Simulation summary

compound	space group	functional	estimated Ce³⁺ 5d–4f photoluminescence (PL) energy [eV]
tetragonal LiBaGaAl$_2$N$_4$	P4$_2$/m	an estimate of Ce³⁺'s light (r²SCAN+U ΔSCF and a learned potential's force constants, scaled to measurement)	2.11
GdLuI6	R3	an estimate of Ce³⁺'s light (PBEsol ΔSCF and a learned potential's force constants, scaled to measurement)	3.06
dolomite calcium magnesium carbonate	R$\bar{3}$	an estimate of Ce³⁺'s light (PBEsol ΔSCF and a learned potential's force constants, scaled to measurement)	3.77
rhombohedral LaYI$_2$Cl$_4$	R32	an estimate of Ce³⁺'s light (r²SCAN+U ΔSCF and a learned potential's force constants, scaled to measurement)	3.09